Compound & Symmetry & System & Theory & Remark & Result & experimental value \\
\hline
SnF$_3$(210) surface & Fm$\bar{3}$m & - & r²SCAN & perhaps lowered by a distortion & E$_{surf}$ 0.14 J/m² & - \\
Ag$_5$PO$_4$Se & P4/nmm & - & r²SCAN & - & upper limit of the phonon spectrum 1029 cm⁻¹; frequency of the highest longitudinal optical (LO) mode at the Γ point 1029 cm⁻¹; arithmetic mean of the phonon frequencies 280 cm⁻¹; Debye temp. (from avg. phonon frequency) 538 K; widest phononic band gap 341 cm⁻¹; phonon zero-point energy E$_{ZP}$ 52.1 meV atom⁻¹ & - \\
VTaAlO$_6$ & P4$_2$nm & - & r2SCAN+U & - & DOS effective mass m$_d$* of the conduction band 19 m0; effective density of states for electrons at T = 300 K 2e+21 cm⁻³; energy separation to the next conduction band of the same spin 0.09 eV; effective mass of a hole (m*$_h$) 6.0 m0; hole density-of-states effective mass 12 m0; hole effective density of states (Nv) at 300 K 9.8e+20 cm⁻³ & - \\
amorphous Sn66W18Ge16 oxide & - & - & r2SCAN+rVV10 & a learned potential made the glass & harmonic c$_V$ at 500 K 0.440 kJ/(kg K); harmonic c$_V$ at 600 K 0.457 kJ/(kg K) & - \\
ordered BeTe$_{0.6}$Se$_{0.4}$ & I$\bar{4}$m2 & - & r²SCAN & - & static ε$_r$ 8.1 & - \\
In$_2$SiF$_6$ & Fmmm & - & r2SCAN+rVV10 and r2SCAN & - & Froehlich coupling parameter of the electron polaron 5.52; hole polaron coupling constant (Froehlich alpha) 5.63; mean LO phonon frequency ω$_{LO}$ 31 meV & - \\
V6Mo5Si & Immm & - & r²SCAN & - & bare plasma frequency ω$_{pl}$ 3.89 eV; root mean square (RMS) electron velocity on the Fermi surface 3.67 ×10⁵ m/s; ρλ 13.1 ×10⁻¹⁶ Ω m²; ω$_p$,min 3.53 eV; ħω_p (max) 4.27 eV; resistivity–mean free path product along the best axis 10.5 ×10⁻¹⁶ Ω m² & - \\
C$_{20}$H$_{14}$N$_6$PdS$_4$ & P$\bar{1}$ & - & r2SCAN+rVV10 & - & avg. Bader vol. (Pd) 18.7 Å^3; avg. Bader vol. (C) 9.7 Å^3; avg. Bader vol. (N) 18.7 Å^3; avg. Bader vol. (H) 5.8 Å^3; avg. Bader vol. (S) 25.6 Å^3 & - \\
Al$_5$Fe$_2$ & P6$_3$/mmc & - & r²SCAN & has imaginary modes & minimum phonon frequency (negative if imaginary) -36 cm⁻¹ & - \\
Ti$_2$MnSbO$_8$ & Cmmm & - & r2SCAN+U shifted to the HSE06 gap & - & refractive index along the a axis at 589 nm 2.21; refractive index for 589 nm light polarised parallel to the b-axis 2.24; refractive index along the c axis at 589 nm 2.45 & - \\
HfMgSc$_2$ & Pmm2 & - & r²SCAN & - & volume per atom 23.4 A^3/atom & - \\
ordered Ga$_2$Si$_{0.5}$Ge$_{0.5}$Te & I$\bar{4}$ & - & LDA & - & ΔE$_f$ -0.13 eV atom⁻¹ & - \\
Nb4P5 & I4/m & +1% biaxial strain in the (001) plane, other dimensions held & r²SCAN & - & density of states N(E) averaged over approximately E$_F$ ± 0.2 eV 0.507 states/eV per atom & - \\
CaTlRbBr$_6$ & P$\bar{3}$1c & - & r2SCAN+rVV10 & - & number of electrons in occupied 4p states per Rb atom 6.0; DOS-weighted average of E − E$_{VBM}$ over occupied Rb 4p states -8.72 eV; number of electrons in occupied 6s states per Tl atom 1.1; DOS-weighted average of E − E$_{VBM}$ over occupied Tl 6s states -5.16 eV; number of electrons in occupied 6p states per Tl atom 1.4; number of electrons in occupied 4p states per Br atom 5.5 & - \\
In$_2$Cs$_2$Br$_5$ & Ima2 & - & r2SCAN+rVV10 & - & DOS at the Fermi level 0.090 per eV per atom & - \\
ordered In$_{0.5}$Al$_{0.5}$P & P$\bar{4}$m2 & - & r2SCAN shifted to the HSE06 gap & - & refractive index at 589 nm (E ⊥ c) 3.11; refractive index along the c axis at 589 nm 3.13 & In0.5Al0.5P (alloy, F-43m): refractive index = 2.9251 (film, at 1735.21 nm, spectroscopic ellipsometry at 1.735 µm) \\
Zn$_3$PdHf$_2$ & Fmmm & - & r²SCAN & - & imaginary part of the interband dielectric function at 3 eV 11; imaginary part of the interband dielectric function at 5 eV 9.3 & - \\
La2OTe2 & Ibam & holes & r2SCAN with spin–orbit coupling & The undoped crystal's own electrons and holes change the coefficient by 10 μV/K or more up to 10¹⁸ per cm³ at 600 K and up to 10¹⁹ at 900 K, and the second set's often at heavier doping and lower temperature too. Those values, of which some even have their sign reversed, hang on the gap, and on giving electrons and holes the same relaxation time. r2SCAN usually makes a gap too narrow. HSE06 gives these bands a gap of 0.59 eV & (S²σ/τ)_max at T = 600 K subject to abs(S) ≥ 100 μV/K 8.6 ×10¹⁰ W/(m K² s) & - \\
GaPd$_3$Ag$_3$O$_8$ & C2/m & - & HSE06 & - & largest magnitude of the magnetisation integrated over one Pd-centred atomic sphere 0.59 μ_B; largest magnitude of the magnetisation integrated over one O-centred atomic sphere 0.15 μ_B & - \\
NpBiF & C2/m & - & r²SCAN & - & minimum neptunium–fluorine bond distance d$_{min}$ 2.41 Å; minimum bismuth–fluorine bond distance d$_{min}$ 3.01 Å & - \\
film of SrGeO$_3$(11$\bar{1}$) (C2/c) on YCuO$_2$(10$\bar{1}$0) (P6$_3$/mmc) & - & - & r2SCAN+rVV10 & - & work of separation (WoS) 0.997 J/m²; shortest interatomic distance across the interface 2.24 Å; interface dipole (ID) -0.700 eV & - \\
CaAg$_2$SiF$_8$ & P2/m, #10 & - & r²SCAN & - & electron effective mass m* 0.65 m0 & - \\
Fe$_4$LaSb$_{12}$ & Im$\bar{3}$ & - & r²SCAN & - & DOS at the Fermi level 0.23 per eV per atom & - \\
MgMoTeO$_6$ (magnesium tellurite molybdate) & P2$_1$2$_1$2 & $\mathrm{F_{O}}$ center, site 4c at 0.22 0.67 0.11, in the growth that favours it most & r2SCAN+rVV10 with HSE06 band edges & - & E$_f$(q = +1, E$_F$ = E$_{VBM}$) -1.68 eV; E$_f$(q = 0, E$_F$ = E$_{VBM}$) 1.59 eV; E$_f$(q = -1, E$_F$ = E$_{VBM}$) 5.08 eV & - \\